We ran r2SCAN+rVV10 on VSbO₂F₆ in P1̄ and found that its calculated band-gap energy is 3.5 eV.

When Am₄Pd₃Cu in Pmm2 is calculated with DFT-r2SCAN (remark: One compound that might be among its lowest competing phases, Am10Pd21 (structure by analogy, space group C2/m, with 62 atoms in its primitive cell), went uncalculated, so the energy above the hull may be too low), the ΔE_hull is 10 meV per atom.

When germanium-antimony-selenium glass (31 at.% Ge, 37 at.% Sb and 32 at.% Se) is calculated with r2SCAN+rVV10 (remark: a learned potential made the glass; this method failed its lab check; its conductivities tend to be low), the thermal conductivity (Allen-Feldman, 100 K) is 0.156 W/m·K, the thermal conductivity (Allen-Feldman, 150 K) is 0.164 W/m·K, the thermal conductivity (Allen-Feldman, 200 K) is 0.167 W/m·K, the thermal conductivity (Allen-Feldman, 250 K) is 0.169 W/m·K, the thermal conductivity (Allen-Feldman, 400 K) is 0.170 W/m·K and the thermal conductivity (Allen-Feldman, 500 K) is 0.171 W/m·K.

We ran DFT-r2SCAN on Ba2CuGa in P21/m and found that its imaginary part of the dielectric constant due to interband transitions at 0.5 eV is 47, its imaginary part of the dielectric constant due to interband transitions at 0.75 eV is 30, its imaginary part of the dielectric constant due to interband transitions at 1 eV is 19, its imaginary part of the dielectric constant due to interband transitions at 1.25 eV is 16, its imaginary part of the dielectric constant due to interband transitions at 1.5 eV is 17 and its imaginary part of the dielectric constant due to interband transitions at 2 eV is 16.

When mobile holes (h⁺) in Ba₂PtZrO₆ in Fm3̄m is calculated with HSE06 + SOC, the 600 K Seebeck coefficient when doped to 1e+18 carriers per cubic centimeter is 776 μV/K, the 600 K Seebeck coefficient when doped to 1e+19 carriers per cubic centimeter is 578 μV/K, the 600 K Seebeck coefficient when doped to 1e+20 carriers per cubic centimeter is 380 μV/K and the 600 K Seebeck coefficient when doped to 1e+21 carriers per cubic centimeter is 188 μV/K.

As measured, TbTiSi (P4/nmm) has an ordered moment of 8.5 μB (for Tb, 2 K, neutron powder diffraction). We ran DFT-r2SCAN on TbTiSi in P4/nmm (remark: 4f moments left out) and found that its max. atomic moment is 0.69 μ_B, its μ_0M is 0.08 T, its magnitude of the spin polarization at the Fermi level is 28 % and its magnetic energy difference ΔE = E_other − E_FM (lowest-energy other order) is 42 meV per magnetic atom.

We ran DFT-HSE06 on WMo₄C₅ in P6̄m2 and found that its calculated band-gap energy is 0.0 eV.

We ran r2SCAN+rVV10 on Si₂₅.₇Zr₇.₇O₆₆.₇ glass (remark: a learned potential made the glass) and found that its harmonic phonon specific heat at 500 K is 0.807 J/g·K and its harmonic phonon specific heat at 600 K is 0.855 J/g·K.

We ran DFT-r2SCAN on platinum(II) sulfide in P4₂/m and found that its average vibrational frequency of the platinum atoms is 128 cm^-1 and its average vibrational frequency of the sulfur atoms is 359 cm^-1.

We ran DFT-r2SCAN on AgCoCr₄Se₈ in F4̄3m and found that its relative change in magnetic moment per unit volumetric strain, (dM/M)/(dV/V) is 0.53 and its incompressibility K is 73.9 GPa.

When Ta₂TeS₃ in Imm2 is calculated with r2SCAN+rVV10, the unscreened intraband plasma energy is 2.36 eV, the lowest unscreened intraband plasma energy over electric-field directions is 0.63 eV, the lowest plasmon frequency is 20.82 eV, the solar absorptance of an opaque sample is 69 %, the luminous transmittance of a 10 nm thick film is 63 % and the hyperbolic spectral bandwidth Δ(ħω) is 0.51 eV.

We ran DFT-r2SCAN on barium tritelluride in P4̄2₁m and found that its min. optical phonon freq. at Γ (imag. as negative) is 40.56 cm^-1.

When Ba₂Pd₆ZnIn in R3̄ is calculated with DFT-r2SCAN, the size of the Pd NMR quadrupolar coupling C_Q is 166 MHz, the frequency of the uppermost Pd NQR line is 49.0 MHz, the zz component of the Zn electric-field-gradient tensor in its principal axis system is 11.1 ×10²¹ V/m², the Zn-site field-gradient asymmetry parameter is 0.00, the size of the Zn NMR quadrupolar coupling C_Q is 32.8 MHz and the frequency of the uppermost Zn NQR line is 9.85 MHz.

When MoPt₃ in Pmmn is calculated with DFT-r2SCAN, the C_abs/V of a small sphere in water (400–700 nm) is 7.3 μm²/μm³ and the C_abs/V of a small sphere in water (700–1350 nm) is 2.4 μm²/μm³.

When BiP5 in P21/m is calculated with DFT-r2SCAN, the second-order elastic constant C44 is 34.6 GPa, the second-order elastic constant C55 is 27.3 GPa, the second-order elastic constant C66 is 34.2 GPa, the second-order elastic constant C15 is -7.9 GPa, the second-order elastic constant C25 is -5.3 GPa and the second-order elastic constant C35 is 5.1 GPa.

When LaCo₂SbN in Cmcm is calculated with DFT-r2SCAN, the relative change in magnetic moment per unit volumetric strain, (dM/M)/(dV/V) is 2.46 and the incompressibility K is 116 GPa.

We ran r2SCAN+rVV10 on La3PtBi in Cmcm and found that its ρλ figure of merit along the worst transport axis is 30.5 ×10⁻¹⁶ Ω m² and its spin polarization of the current is -8 %.

We ran DFT-HSE06 on a random solid solution of SrAg₀.₂₅Cu₀.₇₅As in P6₃/mmc and found that its calculated min. direct gap is 0.83 eV and its calculated bowing constant of the band gap is -0.34 eV.

When silica in P6₂22 (+0.8% uniaxial strain parallel to [0001]) is calculated with PET-OMat-S+D3(BJ) (machine-learned potential), the ΔE vs. the undeformed cell is 0.306 meV per atom and the uniaxial stress σ (positive in tension) is 0.857 GPa.

We ran DFT-r2SCAN on Zr₄NbN₄ in I4/m (using the Ti₄NbN₄ cell parameters) and found that its C33 is 1126 GPa, its C44 is 141.0 GPa, its Poisson's ratio (Hill) is 0.314, its polycrystalline longitudinal sound velocity is 9.425 km s⁻¹, its v_t (polycrystal) is 4.910 km s⁻¹ and its Debye temperature from elastic constants is 743.3 K.

When Cs3Cu2CdCl9 in P-3m1 is calculated with DFT-HSE06, the calculated min. direct gap is 0.84 eV.

We ran r2SCAN+rVV10 shifted to the HSE06 gap on Cs₂RbAg₃Sb₂ in R3̄m and found that its n(E ⊥ c) at 589 nm is 3.42 and its refractive index along the c axis at 589 nm is 3.53.

We ran r2SCAN+rVV10 on corderoite (Hg₃S₂Cl₂) (at T = 300 K) and found that its frequency ω at which the normalized cumulative κ_L reaches 50% is 14 cm^-1 and its frequency ω at which the normalized cumulative κ_L reaches 90% is 44 cm^-1.

When TaNb₂Se₆ in C2/m is calculated with r2SCAN+rVV10, the size of the Nb NMR quadrupolar coupling C_Q is 53.9 MHz and the frequency of the uppermost Nb NQR line is 8.91 MHz.